Calculated properties

Calculations on BiBaBSe4 (C2/m, monoclinic) with r2SCAN+rVV10 yield a gap slope with pressure of -151 meV/GPa, a computed gap slope with log volume of 3.67 eV, a computed least direct gap slope with log volume of 3.22 eV and a hydrostatic bulk modulus of 24.3 GPa.
With r2SCAN+rVV10, we obtain for Pb2SiSe4 (P21/c, monoclinic) a gap slope with pressure of -184 meV/GPa, a computed gap slope with log volume of 3.72 eV, a computed least direct gap slope with log volume of 4.04 eV and a hydrostatic bulk modulus of 20.2 GPa.
Calculations on CdRb4Cl6 (R-3c, rhombohedral) with r2SCAN+rVV10 yield a gap slope with pressure of 90.0 meV/GPa, a computed gap slope with log volume of -1.77 eV, a computed least direct gap slope with log volume of -1.78 eV and a hydrostatic bulk modulus of 19.7 GPa.
With r2SCAN+rVV10, we obtain for C10H23NOZn (P-1, triclinic) a gap slope with pressure of 232 meV/GPa, a computed gap slope with log volume of -2.37 eV, a computed least direct gap slope with log volume of -2.37 eV and a hydrostatic bulk modulus of 10.2 GPa.
With r2SCAN+U, we obtain for CrF3 (R-3c) a gap slope with pressure of 38.0 meV/GPa, a computed gap slope with log volume of -1.47 eV, a computed least direct gap slope with log volume of -1.45 eV, a log moment slope with log volume of 0.01 and a hydrostatic bulk modulus of 38.8 GPa. When CrF3 (R-3c) is measured, the bulk modulus is 29.2 GPa (high-pressure neutron powder diffraction).
Calculations on Ag2TeO5 (Cc, monoclinic) with r2SCAN meta-GGA yield a gap slope with pressure of -14.1 meV/GPa, a computed gap slope with log volume of 1.25 eV, a computed least direct gap slope with log volume of 1.24 eV and a hydrostatic bulk modulus of 88.6 GPa.
With r2SCAN+U, we obtain for TiFeAsO6 (P-31c, trigonal) a gap slope with pressure of 14.1 meV/GPa, a computed gap slope with log volume of -2.76 eV, a computed least direct gap slope with log volume of -3.09 eV, a log moment slope with log volume of 0.02 and a hydrostatic bulk modulus of 196 GPa.
With r2SCAN meta-GGA, we obtain for LaZnB5O10 (lanthanum zinc pentaborate) (P21/c, monoclinic) a gap slope with pressure of 48.9 meV/GPa, a computed gap slope with log volume of -7.73 eV and a hydrostatic bulk modulus of 158 GPa.